SnSi9 (R3m); RPBE (remark: doubtful: so small a gap may close between the k-points); computed E_gap 0.03 eV
orthorhombic Mo2NiB2 (Immm); GGA-PBEsol; computed E_gap 0.00 eV; vs lab value: band gap = 0 eV (metallic, no gap)
antifluorite Na2Se; HSE06 hybrid DFT; computed E_gap 3.02 eV
orthorhombic CsPbClI2 (Pmmm); GGA-PBEsol; computed E_gap 2.19 eV
trigonal MgGa2S4 (P-3m1); HSE06 hybrid DFT; computed E_gap 2.30 eV
Bi2O2Se (I4/mmm); GLLB-SC; computed E_gap 1.54 eV
Li3Sb (Fm-3m), -2.25% uniaxial strain along [111], other dimensions held; HSE06@PBE; computed E_gap 1.12 eV; vs lab value: unstrained Li3Sb (β, Fm-3m): band gap = 1.25 eV
Cs2NaMoF6 (Fm-3m); r2SCAN meta-GGA; computed E_gap 3.07 eV
orthorhombic LiNpO4 (Cmmm); HSE06 hybrid DFT; computed E_gap 2.67 eV
smithsonite (ZnCO3) (R-3c); GGA-PBE; computed E_gap 3.60 eV
rhombohedral PbSnSTe(11-20) surface (R3m), 4.4 Å thick; HSE06@PBE; computed E_gap 1.76 eV
CrWB2 (Amm2), on the lattice of NbWB2; GGA-PBE; computed E_gap 0.00 eV
triclinic LuPS4 (P-1); r2SCAN+rVV10; computed E_gap 2.34 eV
Rb4Au2O (I4/mmm); r2SCAN meta-GGA; computed E_gap 0.54 eV
KC2N2I (C2/m); HSE06 hybrid DFT; computed E_gap 5.71 eV
tetragonal Ga4AlGeSb4 (I-4); r2SCAN meta-GGA; computed E_gap 0.00 eV
cubic CdO (Fm-3m); r2SCAN meta-GGA (remark: doubtful: the gap is so narrow that the bands may be crossed or inverted); computed E_gap 0.10 eV; vs lab value: optical gap = 2.5 eV (direct)
B11 ZrAg (P4/nmm), +1.2% [110] uniaxial strain; DFT-LDA; computed E_gap 0.00 eV
cubic BAs (F-43m), -0.8% biaxial strain in the (111) plane; GW (G₀W₀@PBE); computed E_gap 1.72 eV; vs lab value: unstrained BAs (zincblende, F-43m): band gap = 1.82 eV
orthorhombic KBi(IO3)4 (P21212); HSE06 hybrid DFT; computed E_gap 3.96 eV
2H-CuInO2 (P63/mmc), at 4 GPa; GGA-PBE; computed E_gap 0.47 eV
tetragonal MnTa2O6 (P42/mnm); r2SCAN+U; computed E_gap 2.32 eV
Tl2HgSb2Te5 (R3m); HSE06 hybrid DFT; computed E_gap 0.34 eV
Ag3AuSe2 (Cmme); HSE06 hybrid DFT; computed E_gap 1.58 eV; vs lab value: Ag3AuSe2 (I4132): band gap = 0.9 eV (powder, diffuse reflectance)
β-PbO2, P = 3 GPa; GGA-PBEsol; computed E_gap 0.00 eV; vs lab value: PbO2 (β, P42/mnm) at ambient pressure: optical gap = 1.7 eV
cubic Rb2GeBr6 (Fm-3m); r2SCAN meta-GGA; computed E_gap 1.04 eV
paraelectric LiNbO3; PBE0@PBE; computed E_gap 5.12 eV; vs lab value: LiNbO3 (R3c): band gap = 4.0 eV (approximate value)
tetragonal CsW2Cl7 (P42/mmc); r2SCAN+U+rVV10; computed E_gap 1.97 eV
tetragonal BaSrHf2N4 (P4mm); HSE06 hybrid DFT; computed E_gap 2.38 eV
tetragonal CdZnSeTe (I-4m2); GGA-PBE; computed E_gap 0.26 eV
La2CdS2I4 (R-3m); HSE06 hybrid DFT; computed E_gap 2.93 eV
hexagonal ErPt2Sn (P63/mmc); r2SCAN meta-GGA (remark: 4f levels left out); computed E_gap 0.00 eV